First-principles data

compound & space group & system & functional & remark & result & experimental value \\
\hline
Sc$_{8}$CP$_{3}$Se$_{4}$ & R$\bar{3}$m & - & r2SCAN meta-GGA & - & states at the Fermi level per eV per atom of its element (Sc 3d) 0.61; states at the Fermi level per eV per atom of its element (C 2p) 0.055; states at the Fermi level per eV per atom of its element (P 3p) 0.064; states at the Fermi level per eV per atom of its element (Se 4p) 0.071 & - \\
Be$_{3}$ZnSe$_{4}$ & P$\bar{4}$3m & - & GFN1-xTB (tight binding) & - & volume 18.7 Å³ per atom & - \\
ordered Cs$_{1.5}$Na$_{0.5}$Re$_{3}$C$_{3}$N$_{3}$Se$_{4}$ & Pmn2$_{1}$ & - & r2SCAN meta-GGA & - & volume 23.7 Å³ per atom & - \\
zirconium titanium oxide glass (Zr$_{0.58}$Ti$_{0.42}$O$_{2}$) & - & - & r2SCAN meta-GGA & a learned potential made the glass & static dielectric constant 31.6 & - \\
TiTa$_{5}$Pt$_{2}$ & P$\bar{4}$m2 & - & SG4 & - & density of states within about 0.2 eV of the Fermi level 0.746 states/eV per atom & - \\
Cu$_{2}$CdGeTeSe$_{3}$ & I$\bar{4}$2m & chemically disordered alloy & HSE06 hybrid DFT & - & gaps to the conduction edge at other points (zone-boundary point k = (0.5, 0.5, 0)) 1.12 eV & - \\
K$_{2}$CoO$_{3}$ & Cmcm & - & r²SCAN+U & - & mean electron mass 2.70 electron masses & - \\
SnGa$_{4}$S$_{7}$ & Pc & +1% equibiaxial strain in (001) & GLLB-SC & - & calculated smallest direct gap 3.670 eV & unstrained SnGa4S7 (Pc): band gap = 3.1 eV \\
bilayer CrCu2Se4 & - & - & r²SCAN+rVV10 & - & normal stiffness 63.3 GPa/nm; shear stiffness 24.3 GPa/nm; gap between the layers' outermost nuclei 2.50 Å & - \\
Cu$_{2}$CdGeTe$_{2}$S$_{2}$ & C2 & substitutional F on the S site (FS), optimal growth conditions for forming the defect & r²SCAN with HSE06 band edges & - & formation energy with Fermi level at valence band top (charge +1) 0.69 eV; formation energy with Fermi level at valence band top (charge -1) 1.95 eV & - \\
tetragonal LaVO$_{4}$ & I4$_{1}$/amd & O self-interstitial (O$_{i}$), optimal growth conditions for forming the defect & r²SCAN with HSE06 band edges & - & formation energy with Fermi level in mid gap 2.10 eV & - \\
Cu$_{2}$WO$_{4}$ & C2/c & - & r2SCAN meta-GGA & - & energy of formation -1.51 eV per atom & - \\
Cu$_{3}$Mg$_{4}$Fe$_{3}$Sb$_{2}$O$_{15}$ & P$\bar{6}$2m & - & r²SCAN+U & - & bulk modulus 151 GPa & - \\
Rb$_{2}$SmHoTe$_{4}$ & P2/m & - & r²SCAN+rVV10 & - & distance to the next valence band 0.00 eV & - \\
cubic Zr$_{3}$N$_{4}$ & - & - & HSE06 + SOC & - & undoped Seebeck coefficient with scattering by density of states (900 K) -688 μV/K & - \\
C6H10N3O6PZn & P-1 & holes & r²SCAN + SOC & The holes are so heavy that they may hop rather than move in bands, which the calculation assumes & highest power factor over relaxation time (300 K) 2.3 ×10¹⁰ W/(m K² s) & - \\
HfCo6Ge4Si2 & P312 & Ga substituting for Ge (site 1 of 3), 1 in 12 & PET-OMAD-S (machine-learned potential) & - & substitution energy -0.02 eV & - \\
MnRhAsO$_{6}$ & P$\bar{3}$1c & - & r²SCAN+U & has imaginary modes; may be too low, without LO-TO splitting & highest phonon frequency 673 cm-1 & - \\
BaCoIrGe$_{2}$ & I$\bar{4}$m2 & - & r2SCAN meta-GGA & - & nearest neighbours (Co–Ge) 2.39 Å; nearest neighbours (Ir–Ge) 2.39 Å; nearest neighbours (Ba–Ge) 3.43 Å & - \\
Sr$_{3}$Ge$_{2}$B$_{6}$O$_{16}$ & P$\bar{1}$ & substitutional Be on the B site (BeB), 2i, frac. coords. 0.27 0.74 0.3, growth conditions minimizing the defect's E$_{form}$ & r²SCAN with HSE06 band edges & further charges may be stable & formation energy with Fermi level at valence band top (charge +1) 1.71 eV; formation energy with Fermi level at valence band top (charge 0) 1.21 eV; formation energy with Fermi level at valence band top (charge -1) 3.11 eV & - \\
HgBeO2 & I-42d & - & r2SCAN meta-GGA & - & mean electron mass 0.30 electron masses & - \\
ZrTaCoSi2 & I-4m2 & Zn substituting for Co, 1 in 5 & MACE-MPA-0 (machine-learned potential) & - & substitution energy 0.64 eV & - \\
I-4 ZnAl2Se4(100) on Pm-3m SrTiO3(100) & - & - & r²SCAN+rVV10 with HSE06 band edges & - & valence offset (film less substrate) -2.22 eV; conduction offset (film less substrate) -2.32 eV & - \\
TlNbOBr$_{4}$ & C2 & n-type conduction & r²SCAN + SOC & The undoped crystal's own electrons and holes change the coefficient by 10 μV/K or more up to 10¹⁸ per cm³ at 900 K, and the second set's often at heavier doping and lower temperature too. Those values hang on the gap, and on giving electrons and holes the same relaxation time. r2SCAN usually makes a gap too narrow. HSE06 gives these bands a gap of 1.71 eV & Seebeck coefficient at 900 K (doping 1e+18 per cm³) -663 μV/K; Seebeck coefficient at 900 K (doping 1e+19 per cm³) -482 μV/K; Seebeck coefficient at 900 K (doping 1e+20 per cm³) -285 μV/K; Seebeck coefficient at 900 K (doping 1e+21 per cm³) -95 μV/K & - \\
Y$_{6}$SeO$_{12}$ & R$\bar{3}$ & O monovacancy (VO), 18f (0.04, 0.18, 0.89), at equilibrium with the competing phases the host would decompose into & r²SCAN with HSE06 band edges & further charges may be stable & formation energy with Fermi level at valence band top (charge +2) -1.63 eV; formation energy with Fermi level at valence band top (charge +1) 0.15 eV; formation energy with Fermi level at valence band top (charge 0) 1.93 eV & - \\
Ca$_{3}$TcO$_{6}$ & R$\bar{3}$ & - & r2SCAN meta-GGA & - & electron mass (in the ab plane) 2.9 m_e; electron mass (along c) 4.8 m_e & - \\
Na2Mg5(PO4)4 & P-1 & - & HSE06 hybrid DFT & - & calculated band gap 7.02 eV & - \\
Bi$_{3}$AuO$_{6}$ & P2/m & - & r2SCAN meta-GGA & - & electrons per atom (filled shells, O 2p) 5.0; band centre from the valence band top (filled shells, O 2p) -3.07 eV & - \\
LiPbP & R$\bar{3}$m & - & r²SCAN+rVV10 & - & energy of formation -0.41 eV per atom & - \\
RbCo$_{2}$SbCl$_{8}$ & R$\bar{3}$ & - & HSE06 hybrid DFT & - & sizes of the largest moments within atomic spheres (Co) 2.56 μB & - \\
NbVCl$_{6}$ & P$\bar{3}$1m & - & r²SCAN+U+rVV10 shifted to the HSE06 gap & - & refractive index at long wavelengths 2.08; electronic permittivity 4.32; refractive index at 589 nm 2.23; birefringence at long wavelengths 0.363; birefringence at 589 nm 0.637; onset of direct absorption at 1 per μm 2.36 eV & - \\
CaBi(BO$_{3}$)$_{2}$ & R$\bar{3}$ & 300 K & r2SCAN meta-GGA & - & lattice thermal conductivity (a) 4.1 W/(m K); lattice thermal conductivity (b) 4.1 W/(m K); lattice thermal conductivity (c) 3.0 W/(m K) & - \\